Calculated properties

Pd₂CoTe₂ in No. 166 (double counting: fixed, kelvin: 600) was studied in PBEsol+DMFT at 600 K with a fixed double counting, paramagnetic, where its gap in the paramagnetic DMFT spectral function equals 0.0 eV, its largest long-lived local moment of the paramagnet along a single axis from dynamical mean-field theory equals 1.9 μ_B and its maximum root-mean-square z component of the instantaneous local moment in DMFT equals 1.99 μ_B.
Ba(ClO2)2 in C2 was studied in DFT-r2SCAN, where its D_calc equals 3.49 g/cc, its decomposition energy (negative if stable) equals 432 meV atom⁻¹ and its cohesive energy E_c equals 3.13 eV atom⁻¹.
Within PW91, an ultrathin sheet of PtClBr (two layers, turned 180°, Br over Pt) is found to have a mean density of states in a window of roughly ±0.2 eV centred on E_F of 2.027 states/eV per atom.
FeNiF₆ in No. 2 was studied in r2SCAN+U, where its formation energy equals -2.22 eV atom⁻¹.
Within r2SCAN+rVV10, In3AlSe6 in Cm is found to have a D_calc of 5.17 g/cc, a decomposition energy (negative if stable) of 12 meV atom⁻¹ and a cohesive energy E_c of 3.54 eV atom⁻¹.
SnNaF in No. 123 was studied in r2SCAN+rVV10, where its D_calc equals 4.53 g/cc, its decomposition energy (negative if stable) equals 350 meV atom⁻¹, its cohesive energy E_c equals 3.47 eV atom⁻¹ and its electronic DOS g(E_F) equals 0.24 per eV per atom.
W₅Cs₃S₁₀F₃ in No. 2 was studied in r2SCAN+rVV10, where its theoretical energy gap equals 1.41 eV.
MnAg₂O₂ in No. 12 was studied in DFT-HSE06, where its D_calc equals 7.49 g/cc.
Within DFT-r2SCAN, VTaC in No. 156 is found to have a Debye temperature (elastic) of 487.6 K.
AuCa₆N₃Br₂ in No. 164 was studied in DFT-r2SCAN, where its formation energy equals -1.39 eV atom⁻¹.
Within r2SCAN+rVV10, FeLu₂CF₂ in No. 71 is found to have a D_calc of 9.29 g/cc, a cohesive energy E_c of 6.08 eV atom⁻¹ and an electronic DOS g(E_F) of 0.407 per eV per atom.
Within DFT-r2SCAN, TiWCN in P4/mmm (remark: doubtful) is found to have a mean magnitude of the group velocity on the Fermi surface of 6.880 10⁵ m/s.
Pb₅Sr₂O₁₂ in No. 12 was studied in r2SCAN+rVV10, where its average volume per atom equals 16.7 Å³ per atom.
Within DFT-HSE06, Zn₄B₆O₁₃ in No. 217 is found to have a theoretical minimum direct energy gap of 5.70 eV. Experimentally, Zn4B6O13 (I-43m) has a band gap of 5.71 eV (UV cutoff edge in transmission).
BePt₂LaSi in No. 129 was studied in DFT-PBE, where its average volume per atom equals 17.6 Å³ per atom.
Within DFT-r2SCAN, Rh₆LaSr₄P₆ in No. 229 is found to have a formation energy of -0.98 eV atom⁻¹.
Within DFT-r2SCAN, ZrRuTe in F-43m is found to have a B_0 of 151 GPa.
Within DFT-PBEsol, NaNCO in No. 160 (+1.5% biaxial strain in the (0001) plane, other dimensions held) is found to have a hole effective mass (harmonic mean over directions) of 2.531 m_0, a ΔE vs. the undeformed cell of 0.527 meV atom⁻¹ and an average in-plane stress (tensile positive) of 0.665 GPa.
Fe₂CaO₄ in No. 141 was studied in DFT-PBE, where its D_calc equals 4.16 g/cc, its decomposition energy (negative if stable) equals 126 meV atom⁻¹ and its cohesive energy E_c equals 5.13 eV atom⁻¹. As measured, Fe2CaO4 (Pnma) has a density of 4.68 g/cm³.
Within DFT-r2SCAN, Ir₄ScKP₄ in No. 123 is found to have a D_calc of 9.26 g/cc, a cohesive energy E_c of 5.45 eV atom⁻¹ and an electronic DOS g(E_F) of 0.26 per eV per atom.
Within DFT-r2SCAN, In₂Na₂KAs₃ in No. 115 is found to have an average volume per atom of 27.1 Å³ per atom.
Al₂ScN₃ in No. 119 was studied in PET-OMAD-S (machine-learned potential), where its formation energy equals -1.49 eV atom⁻¹.
B-doped Si with a doping level of 10^20.16 cm⁻³ and a growth temperature of 1200 °C was studied in HSE (25% exact exchange in Si, 33% in Ge) defect energies with mass action, where its log₁₀(p/cm⁻³) equals 20.16, its log₁₀ solid solubility (cm⁻³) equals 19.68 and its μ − μ_sat equals 0.270 eV.
WZrGe₂ in No. 187 was studied in DFT-r2SCAN, where its ρλ perpendicular to the c-axis equals 9.828 10⁻¹⁶ Ω m² and its out-of-plane (c-axis) ρλ product equals 11.27 10⁻¹⁶ Ω m².